Simulation summary

| crystal | symmetry | system | functional | remark | result | lab value |
|---|---|---|---|---|---|---|
| CdCl2-type cobaltous chloride | R-3m, no. 166 | - | r2SCAN+U+rVV10 | in its own antiferromagnetic order | net spin moment 0.0 Bohr magnetons per atom | - |
| MnPt5 | Cmmm | +1% biaxial strain in the (010) plane | DFT-HSE06 | - | net spin moment 1.0 Bohr magnetons per atom | - |
| SnTaS₂ | P6₃/mmc, no. 194 | - | DFT-r2SCAN | - | CIELAB lightness L* 70; CIELAB a* (+ red, − green) 7; b* coordinate in CIELAB colour space 6; C* value in CIELAB color space 9 | - |
| AgV6O15 | Cm | - | r2SCAN+U | - | bulk modulus K 90 GPa | - |
| DyCu₄Ag | F-43m, no. 216 | - | DFT-r2SCAN | 4f levels left out | calculated VBM–CBM gap 0.0 eV | - |
| Ta₄Fe₂N | Fd-3m, no. 227 | - | DFT-r2SCAN | - | Ta phonon band center 145 1/cm; Fe phonon band center 227 1/cm; N phonon band center 549 1/cm | - |
| InAl4N5 | I-4 | (130) surface | DFT-r2SCAN | - | surface energy per unit area 2.8 J/m^2 | - |
| YNi₄ZnGa₂ | R-3m, no. 166 | - | DFT-r2SCAN | - | volume 14 Å3/atom | - |
| La3Rh4Ga4 | C2/m | - | DFT-r2SCAN | - | Ga 4s orbital occupancy per atom 1.2; Ga 4s-band center vs. E_F (occupied states) -6.68 eV; Ga 4p orbital occupancy per atom 2.0; Ga 4p-band center vs. E_F (occupied states) -2.49 eV | - |
| Zn3Ti2O7 | Cmc21 | - | DFT-r2SCAN | - | Fröhlich coupling constant α for electrons 3.54; electron polaron stabilization energy 278 meV; effective longitudinal optical phonon frequency 76 meV | - |
| Ba6Mg7H26 | Immm | - | r2SCAN+SOC | - | SOC-induced valence-band spin splitting 0.00 meV; k-linear spin-splitting coefficient of the valence band 0.00 eV Å; spin splitting of the conduction band 0.00 meV; k-linear conduction-band spin-splitting coefficient 0.00 eV Å | - |
| C8H4Cr2Se8P2 | Cmce | - | DFT-HSE06 | - | average electron effective mass 1.07 m₀ | - |
| BaAu₃Al | Immm, no. 71 | - | DFT-r2SCAN | - | absolute value of eQV_zz/h at the aluminum nucleus 4.60 MHz; highest pure quadrupole resonance frequency of aluminum 1.38 MHz | - |
| La₂Y₂CBi₂ | I4/mmm, no. 139 | - | r2SCAN+rVV10 | - | average QTAIM charge of La 1.37 e; average QTAIM charge of Y 1.60 e; average QTAIM charge of C -2.21 e; average QTAIM charge of Bi -1.86 e | - |
| Ca₂CuS₃ | Immm, no. 71 | - | r2SCAN+SOC | - | volume 21 Å3/atom | - |
| RhPb₂ | I4/mcm, no. 140 | - | DFT-r2SCAN | - | position of the reflectivity dip 390 nm; reflectivity at the dip wavelength 54 % | - |
| SrPt₃In₃ | Pmmn, no. 59 | - | DFT-r2SCAN | - | density of states at the Fermi energy 0.46 per eV per atom | - |
| Gd2S3-type Y2O3 | Pnma | at 5 GPa | DFT-HSE06 | - | calculated VBM–CBM gap 4.3 eV | Y2O3 (cubic bixbyite, Ia-3) at ambient pressure: optical gap 5.71 eV (powder, diffuse reflectance) |
| Tl₂Hg₃Te₄ | C2/c, no. 15 | after r2SCAN+rVV10 structural relaxation | G₀W₀@PBE | - | calculated minimum vertical gap between the valence and conduction bands 1.22 eV | optical gap 0.9 eV (at an unstated temperature) |
| Sc₃NiPd₂ | P4/mmm, no. 123 | - | DFT-r2SCAN | - | ω_p 6.3 eV; v_F,rms 0.65 ×10⁶ m/s; spin-summed density of states at the Fermi energy 0.61 per eV per atom; EPC constant λ 0.35; electron-phonon coupling parameter for transport 0.42; phonon energy at which the cumulative transport electron-phonon coupling reaches half its total 9.7 meV | - |
| Hg₂IBr | I4mm, no. 107 | - | DFT-HSE06 | - | calculated VBM–CBM gap 2.4 eV | - |
| K6IrF12 | R-3 | - | DFT-r2SCAN | - | magnetic moment on the iridium atom 0.95 μ_B | - |
| Au₄Cu₂ZrPbTe₈ | Amm2, no. 38 | - | DFT-r2SCAN | - | density 7.538 g/cm^3; average nearest-neighbor distance 2.627 Å; cell parameter a 8.859 Å; lattice parameter b 8.857 Å; c lattice constant 12.55 Å; average distance d_avg from Pb to the 4 nearest atoms 2.939 Å | - |
| ZrMnCoSi₂ | I-4m2, no. 119 | - | DFT-r2SCAN | - | volume-normalised absorption cross-section of a small spherical particle in water over 400–700 nm 15 μm²/μm³; volume-normalised absorption cross-section of a small spherical particle in water over 700–1350 nm 4.9 μm²/μm³ | - |
| Ba₃Bi₂O₆ | I4/mmm, no. 139 | hole transport | HSE06+SOC | - | maximum S²σ/τ at 300 K 5.7 ×10¹⁰ W/(m K² s); maximum S²σ/τ at 600 K 11 ×10¹⁰ W/(m K² s); maximum S²σ/τ at 900 K 15 ×10¹⁰ W/(m K² s) | - |
| Ti2TaMoCu2 | P4mm | 1 + 1 superlattice | SevenNet-l3i5 (machine-learned potential) | - | Θ_D (elastic) 292.3 K | - |
| Ca₃Al₂Ge₄ | C2/m, no. 12 | - | DFT-r2SCAN | - | ⟨V_Bader⟩(Ca) 14.7 Å3; ⟨V_Bader⟩(Al) 9.9 Å3; ⟨V_Bader⟩(Ge) 33.9 Å3 | - |
| CuCr₂(P₂O₇)₂ | P2₁/c, no. 14 | - | r2SCAN+U | - | Cu-site V_zz -11.5 ×10²¹ V/m²; η_Q(Cu) 0.11; absolute value of eQV_zz/h at the copper nucleus 61.2 MHz; highest pure quadrupole resonance frequency of copper 30.7 MHz; Cr-site V_zz 1.40 ×10²¹ V/m²; η_Q(Cr) 0.26 | - |
| Ag₃AuIn₃O₈ | P-1, no. 2 | - | DFT-r2SCAN | - | Curie-Weiss temperature θ_CW -86 K | - |
| Na(C₂H₅O₂N)(NO₃) (glycine sodium nitrate) | Cc, no. 9 | - | DFT-r2SCAN | - | K/μ 2.80; longitudinal wave speed c_L 4.38 km/s; v_t 2.15 km/s; Debye-averaged speed of sound 2.42 km/s; Debye temperature (Θ_D) 336 K; minimum lattice contribution to the thermal conductivity 1.1 W/(m K) | - |
| L12 FePt₃ | Pm-3m, no. 221 | temp. 600 K | DFT-r2SCAN | - | frequency ω at which the normalized cumulative κ_L reaches 50% 64 1/cm; frequency ω at which the normalized cumulative κ_L reaches 90% 139 1/cm | - |
| SrV₃O₇ | Pmmn, no. 59 | - | r2SCAN+U | has imaginary modes | minimum phonon frequency (negative if imaginary) -24 1/cm; phonon cut-off frequency ν_max 1058 1/cm; highest Γ-point LO phonon wavenumber 1058 1/cm | - |